First-principles data

At the DFT (r2SCAN) level, HfZr3Ga2 in #42 shows an elastic modulus c11 of 190 GPa, an elastic modulus c12 of 90.2 GPa, an elastic modulus c13 of 81.6 GPa, an elastic modulus c22 of 174 GPa, an elastic modulus c23 of 68.5 GPa and an elastic modulus c33 of 197 GPa.
At the vdW-DF2 level, MnP-type RhGe shows a unit-cell parameter a of 5.775 Å, a b lattice parameter of 3.719 Å and a lattice constant c of 6.527 Å. Experimentally, it has a = 5.704, b = 3.215, c = 6.504 Å (orthorhombic MnP-type, Pnma setting, single crystal X-ray diffraction, on the paper's own axes).
At the DFT (r2SCAN) level, Zr5FePb3 in #193 shows an elastic modulus c11 of 195 GPa, an elastic modulus c12 of 72.0 GPa, an elastic modulus c13 of 56.6 GPa, an elastic modulus c33 of 191 GPa and an elastic modulus c44 of 57.3 GPa.
According to DFT (r2SCAN), the 193Ir Mössbauer spectrum of LaMgIr in Pnma has an isomer shift at Ir nuclei with respect to a metallic Ir absorber of 2.08 mm/s.
According to r2SCAN+rVV10 with HSE06 band edges, titanium disilicide (010) (Cmcm)/tetragonal Ba2OTe(001) (remark: this method failed a lab check: a barrier's change between two metals on one substrate) has an electron Schottky barrier of 0.51 eV and a hole Schottky barrier of 1.90 eV.
At the r2SCAN shifted to the HSE06 gap level, Na4IrO5 in #79 shows a long-wavelength refractive index of 2.15, an optical permittivity ε_opt of 4.62, a refractive index at 589 nm of 2.49, a static electronic birefringence of 0.296, a birefringence at 589 nm of 0.561 and a direct absorption onset at α = 1 μm⁻¹ of 2.16 eV.
At the r2SCAN+rVV10 level, LaRhTe in #216 (remark: without LO-TO splitting) shows a highest-frequency Γ mode without LO–TO splitting of 156 cm⁻¹.
According to r2SCAN+rVV10, tetragonal zirconium dihydride (101) on top of monoclinic arsenic triselenide (010) has a shortest interfacial contact distance of 2.31 Å and an interface dipole Δ of -1.33 eV.
At the DFT (r2SCAN) level, Ni3Sb2 in Ibam (on the lattice of Pd3Sb2) shows a DOS within ~0.2 eV of EF of 0.538 states/eV per atom.
At the r2SCAN+U level, PbInMoF6 in #163 shows a mean atomic volume of 18.4 Å3/atom.
At the r2SCAN+U level, SrCaMn2O6 in Pmc21 shows a nearest-neighbour Mn–O distance of 1.87 Å, a nearest-neighbour Ca–O distance of 2.37 Å and a nearest-neighbour Sr–O distance of 2.47 Å.
According to DFT (r2SCAN), TiCoZnAl in #216 has a formation energy of -0.38 eV/atom.
At the r2SCAN+rVV10 level, SrAg2Sb2 in #129 shows an unscreened free-carrier plasma energy ħω_p of 4.39 eV, a smallest principal Drude plasma energy ħω_p of 1.48 eV, a lowest plasmon frequency of 1.79 eV, an optical transparency window width ΔE above the plasmon of 0.00 eV and a solar absorptance of an opaque sample of 49 %.
At the DFT (r2SCAN) level, CsBeAs in #194 (remark: doubtful) shows an εs of 10.9.
According to r2SCAN+U, RbCrV2O7 in #13 has a bulk elastic modulus of 70 GPa.
According to DFT (r2SCAN), La5Rh2Ag2 in #64 has an EFG Vzz (Rh) of -3.77 ×10²¹ V/m², an asymmetry parameter of the electric field gradient at Rh of 0.05, an EFG Vzz (Ag) of 4.77 ×10²¹ V/m² and an asymmetry parameter of the electric field gradient at Ag of 0.52.
According to r2SCAN+rVV10, a WSTe/tungsten diselenide heterobilayer has an interlayer binding energy of 18.14 meV Å⁻², an interlayer spacing of 3.745 Å and an interface dipole Δ of -0.081 eV.
At the r2SCAN with HSE06 band edges level, Tl on Pb's site in Pb2SmAl3O8 in Pn-3m (in the growth that favours it most) (remark: further charges may be stable; The perfect crystal gains by a distortion that a defect or a carrier set off in another calculation, so it is probably unstable at 0 K, and these numbers are for the undistorted form) shows a ΔEf(q = +1) with the Fermi energy at the VBM of -0.32 eV, a ΔEf(q = 0) with the Fermi energy at the VBM of 1.02 eV and a ΔEf(q = -1) with the Fermi energy at the VBM of 2.23 eV.
According to MVS, Al3In3P2N3Sb in Pmm2 has a DOS within ~0.4 eV of EF of 0.198 states/eV per atom.
According to r2SCAN+rVV10, Ag3SiTe4 in #121 has an abs. cross section per particle volume (small sphere in water, 400–700 nm) of 7.1 μm²/μm³ and an abs. cross section per particle volume (small sphere in water, 700–1350 nm) of 12 μm²/μm³.
According to DFT (r2SCAN), Zr5Zn4Ga in P4/mmm has a real dielectric function ε1(633 nm) of 6.5 and an imaginary part of the dielectric constant at a wavelength of 633 nm of 27.
At the r2SCAN+rVV10 with HSE06 band edges level, a S-on-Sn antisite defect in SnGeS3 in #14 (Δμ at the growth limit of lowest defect ΔHf) (remark: further charges may be stable) shows a ΔEf(q = +2) with the Fermi energy at the VBM of 1.72 eV, a ΔEf(q = +1) with the Fermi energy at the VBM of 1.84 eV and a ΔEf(q = 0) with the Fermi energy at the VBM of 1.99 eV.
According to DFT (r2SCAN), the (001) surface plane of Rb2Gd4Cu4S9 in #12 (outermost layer Cu, subsurface S, from the bulk band edges) has a surface IP of 4.75 eV.
According to r2SCAN+DMFT at 600 K with a fixed double counting, paramagnetic, CrB2 in #194 (double counting: fixed, bands: r2scan, kelvin: 600) has a paramagnetic DMFT band gap of 0.0 eV, a maximum persistent local magnetic moment along one axis in the paramagnetic state (DMFT) of 0.75 μB and a largest single-axis instantaneous local moment from dynamical mean-field theory of 2.06 μB. In the lab, CrB2 (P6/mmm) shows a band gap of 0 eV (a metal, no gap).